Gd2Mo3O12 in C2/c by r2SCAN+U -> calculated Eg^dir 3.65 eV, calculated energy gap including spin-orbit interaction 3.62 eV
BaPd2Sn in Pmmn by the RPA on formation and cohesion (on r2SCAN's orbitals) (remark: from white Sn) -> formation energy in the random phase approximation -0.78 eV/atom
BaCu(CO3)F2 in Pbcm by r²SCAN -> energy separation from the first inflection point to the first maximum 2.2 eV
MnCoFe₆Pd₂Ni₂ in Pm, superlattice period 1 + 1 by PET-OMat-S (machine-learned potential) -> K0 130 GPa
ZnRh₂Se₄ in Fd-3m, manganese replacing rhodium (MnRh) by r2SCAN with HSE06 band edges -> (+/0) level relative to the valence band maximum 0.58 eV, (+/0) level's depth below the conduction band minimum 0.75 eV
ScAg₂Au₈ in C2/m by r²SCAN -> ε1 at 633 nm -14, imaginary relative permittivity (2nk) at 633 nm 16
Ir in Fm-3m, Sn migration by the vacancy mechanism, fcc, on Ir's site, paired with a vacancy of Ir by r²SCAN -> energy barrier for three-dimensional migration 2.92 eV, highest TS energy among impurity hops 0.80 eV, diffusion activation energy 4.05 eV, energy of vacancy formation 1.58 eV, solute-vacancy binding energy (positive when binding is favorable) 0.45 eV
RhPd₂Zn₅ in I4/mmm by r²SCAN -> worst-axis ρ0λ 13.9 ×10⁻¹⁶ Ω m²
t-zirconium oxide, neutral oxygen monovacancy (VO), under oxygen-rich conditions by r²SCAN -> defect formation energy without geometry optimisation 6.42 eV, change in total magnetization 0.0 μB
Sr2(SO3)(SO4) in Cm by r²SCAN -> piezoelectric stress coefficient e33 maximized over crystal orientation 0.29 C/m2, hydrostatic d coefficient magnitude 5.1 pC/N, maximum piezoelectric coupling k² for the thickness mode 2.0 %
SiO₂(110) [I-42d]/CuInS₂(101) interface by r2SCAN+rVV10 -> shortest distance across the interface 2.01 Å
Y₂PdCu in P4/mmm by r²SCAN -> ε1 at 633 nm -4.3, imaginary relative permittivity (2nk) at 633 nm 7.2
BaLa₂Pt in R3m, in the BaLa₂Co lattice by GGA-PBEsol -> lowest optical phonon frequency at Γ (imaginary shown as negative) 30.28 cm^-1
La3NiGa in C2/m by r²SCAN -> elastic stiffness constant C11 81.4 GPa, elastic stiffness constant C12 29.2 GPa, elastic stiffness constant C13 43.6 GPa, elastic stiffness constant C22 92.9 GPa, elastic stiffness constant C23 33.0 GPa, elastic stiffness constant C33 47.0 GPa
Au2InGaTe4 in Pccm by r²SCAN -> atomic volume 32.0 Å3/atom
WNi₂Ir in I-4m2 by r²SCAN (remark: metallic, and in good metals electrons carry most of the heat) -> bulk/shear modulus ratio 2.50, P-wave velocity VP 5.40 km s⁻¹, vt 2.76 km s⁻¹, mean acoustic wave velocity 3.09 km s⁻¹, T_Debye 394 K, minimum phonon thermal conductivity 1.1 W/mK
Y4CuS2 in Cmcm by r²SCAN -> n(Y 4d) per atom summed over filled states 2.1, band center ε_4d − EF of occupied Y states -2.28 eV, n(Cu 3d) per atom summed over filled states 9.7, band center ε_3d − EF of occupied Cu states -3.07 eV, n(S 3p) per atom summed over filled states 4.6, band center ε_3p − EF of occupied S states -5.17 eV
K₂ScSbTe₄ in P2/m by HLE17 -> average electron effective mass 0.35 m0
Mg₂ZnSe₂Te in I-4m2 by LMBJ -> hole eff. mass (directional harmonic avg.) 0.797 m0
Y4Al3N7 in R3m by PET-OMAD-S (machine-learned potential) -> GH 97.53 GPa, Young's modulus (Voigt–Reuss–Hill average) 248.8 GPa, elastic constant C11 314.7 GPa, elastic constant C12 133.2 GPa, elastic constant C13 92.60 GPa, elastic constant C33 395.7 GPa
GaAs/In₀.₈₇₅Al₀.₁₂₅P heterojunction, coherently strained to (110)-oriented GaAs by HSE06 + SOC -> ΔEc (second layer relative to the first layer) 0.064 eV, ΔEv (first layer relative to the second layer) 0.322 eV, calculated band gap of the first layer 1.304 eV, calculated band gap of the second layer 1.690 eV
Ca₂MgFe(CO₃)₄ in P-1 by r2SCAN+U -> bulk/shear modulus ratio 2.83, P-wave velocity VP 6.92 km s⁻¹, vt 3.39 km s⁻¹, mean acoustic wave velocity 3.81 km s⁻¹, T_Debye 513 K, minimum phonon thermal conductivity 1.6 W/mK
rock-salt lanthanum monotelluride by HSEsol -> atomic volume 32.7 Å3/atom; vs measured: volume 33.32 Å³/atom (diffraction)
MgV₂Te₂O₁₀ in P-1 by r²SCAN -> heat of formation -2.03 eV/atom
CdPb2SnTe4 in P2/m by GGA-PBEsol -> K0 47 GPa
Pd₂Ag₃Au₄ in C2/m by r²SCAN -> mean atoms-in-molecules (AIM) basin volume for Pd 16.0 Å3, mean atoms-in-molecules (AIM) basin volume for Ag 15.3 Å3, mean atoms-in-molecules (AIM) basin volume for Au 18.3 Å3
CaMgIn₂ in P4/mmm by r²SCAN -> ħω_p 6.71 eV, rms electron group velocity at EF 9.71 ×10⁵ m/s, resistivity–mean free path product (ρλ) 11.2 ×10⁻¹⁶ Ω m², ħω_p,min 6.52 eV, largest principal value of ωp 6.80 eV, resistivity × MFP along the best axis 10.6 ×10⁻¹⁶ Ω m²
Fr₃Ag₂Br₇ in I4/mmm by r2SCAN+rVV10 -> ħω_p 2.25 eV, rms electron group velocity at EF 5.85 ×10⁵ m/s, resistivity–mean free path product (ρλ) 57.6 ×10⁻¹⁶ Ω m², ħω_p,min 0.21 eV, largest principal value of ωp 2.75 eV, resistivity × MFP along the best axis 38.5 ×10⁻¹⁶ Ω m²
Sr₂GaNbO₆ in I4/m, lithium replacing strontium (LiSr) by r2SCAN with HSE06 band edges (remark: further charges may be stable) -> (0/-) level relative to the valence band maximum 0.68 eV, (0/-) level's depth below the conduction band minimum 4.28 eV
Ti₄Mn₂Ir₄NiPtAl₄ in I-42m by r²SCAN -> electronic density of states near the Fermi level (within about 0.4 eV) 0.298 states/eV per atom
monazite terbium orthophosphate by r²SCAN -> m*_DOS (electrons) 1.7 m0, effective density of states in the conduction band at 300 K 5.4e+19 cm⁻³, energy separation between the two lowest conduction bands 0.01 eV, effective mass (holes) 4.7 m0, density-of-states mass md* for holes 6.4 m0, effective density of states for holes at T = 300 K 4e+20 cm⁻³
In₀.₁₈₇₅Al₀.₆₈₇₅Ga₀.₁₂₅As₀.₃₇₅P₀.₆₂₅/GaAs₀.₈₁₂₅P₀.₁₈₇₅ heterojunction, coherently strained to (001)-oriented GaAs by HSE06 + SOC -> ΔEc (second layer relative to the first layer) 0.0437 eV, ΔEv (first layer relative to the second layer) -0.576 eV, calculated band gap of the first layer 1.99 eV, calculated band gap of the second layer 1.46 eV